Computed values

LuF3 [Pm-3m]
functional: DFT (r2SCAN)
calculated band gap: 6.65 eV

Rb2SiAsP [Ima2], using the K2SiAsP cell parameters
functional: HSE12s
calculated band gap: 1.82 eV

ZrRh2Cu [Fm-3m]
functional: DFT (r2SCAN)
calculated band gap: 0.00 eV

Ni3Pt2 [P21/m]
functional: hybrid DFT (HSE06)
calculated band gap: 0.00 eV

TiMo2S8 [P-3m1]
functional: HSE06+D3(BJ)
calculated band gap: 0.70 eV

BaCrF4 [I4/mcm]
functional: hybrid DFT (HSE06)
calculated band gap: 4.27 eV

As2SnSe5 [P1], using the Sb2SnSe5 cell parameters
functional: TM
calculated band gap: 1.04 eV

CaPtCuGa2 [I-4m2]
functional: DFT (r2SCAN)
calculated band gap: 0.00 eV

MnV2O6 [C2/c]
functional: hybrid DFT (HSE06)
calculated band gap: 2.66 eV
expt.: MnV2O6 (C2/m): band gap = 1.31 eV (powder, diffuse reflectance)

FrAu [Fm-3m]
functional: DD-RSH-CAM with spin-orbit coupling
calculated band gap: 2.54 eV

Ba2S3 [I41md]
functional: hybrid DFT (HSE06)
calculated band gap: 2.57 eV

Li2SrPbCl6 [R3]
functional: hybrid DFT (HSE06)
calculated band gap: 4.89 eV